Simulation summary

With DFT (r2SCAN), we obtain for orthorhombic Zr4CuO2(1 0 0) surface (Cmcm, no. 63) (outermost layer Zr4CuO2, subsurface Zr4CuO2) an average surface stress (fxx + fyy)/2 (positive in tension) of 1.0 N/m. Calculations on rhombohedral K4ZnAs2 (R-3m, no. 166) with r2SCAN+rVV10 yield a bulk modulus K of 18 GPa. Calculations on rhombohedral SrMgAg4Zn2 (R-3m, no. 166) with DFT (r2SCAN) yield an ε2^inter(3 eV) of 9.3 and an ε2^inter(5 eV) of 3.0. With DFT (r2SCAN), we obtain for orthorhombic TiRu4Si3 (Pmmm, no. 47) a plasma energy of 2.41 eV, a vF,rms of 4.38 ×10⁵ m/s, an interconnect figure of merit ρλ of 41.4 ×10⁻¹⁶ Ω m², a lowest plasma frequency ωp of 1.65 eV, a Drude plasma energy (maximum over directions) of 3.09 eV and a resistivity–mean free path product along the best axis of 28.5 ×10⁻¹⁶ Ω m². Calculations on Zr_Nd in rhombohedral KNdS2 (R-3m, no. 166) with hybrid DFT (HSE06) (remark: further charges may be stable; 4f levels left out) yield a charge-state transition level (1+/0) referenced to the VBM of 2.81 eV and a charge-state transition level (1+/0) under the CBM of 0.31 eV. With DFT (r2SCAN), we obtain for CsLa(SeO4)2 (P-3) a hole effective mass mh* in the (001) plane of 5.4 m_e and a hole effective mass along the c axis of 4.7 m_e. Calculations on β-zirconium diiodide with r2SCAN+rVV10 yield a hole effective mass along b of 0.76 m_e, a hole effective mass along the c axis of 0.84 m_e and a hole effective mass along the a axis of 1.1 m_e. Calculations on cubic Li5IrPd4In6(1 1 0) surface (F-43m, no. 216) with DFT (r2SCAN) (remark: on (110), C next to Li, H to Ir and Li) yield a CH4 dissociation barrier starting from the gas-phase molecule at the r2SCAN level of 1.46 eV, a kinetic barrier to dissociation of surface-bound CH4 with the r2SCAN meta-GGA of 1.68 eV and a TS energy for CH4 bond scission calculated with the r2SCAN meta-GGA of 1.46 eV. With DFT (r2SCAN), we obtain for a chemically disordered alloy of Gd0.375Bi0.625VO4 (I4_1/amd, no. 141) a V/N of 14.1 Å³ per atom. Calculations on monoclinic Rb3LaSm2S6 (C2/m, no. 12) with hybrid DFT (HSE06) (remark: 4f levels left out) yield a theoretical lowest direct bandgap of 3.53 eV. Calculations on orthorhombic MgCrBO4 (Pnma, no. 62) with r2SCAN+U yield a stiffness coefficient c44 of 147 GPa, a stiffness coefficient c55 of 113 GPa and a stiffness coefficient c66 of 91.2 GPa. As measured, Ca4Bi6O13 (Amm2) at ambient pressure has a band gap of 2.82 eV (powder, diffuse reflectance). With hybrid DFT (HSE06), we obtain for orthorhombic Ca4Bi6O13 (Amm2, no. 38) (at 10 GPa) a theoretical band gap of 2.78 eV.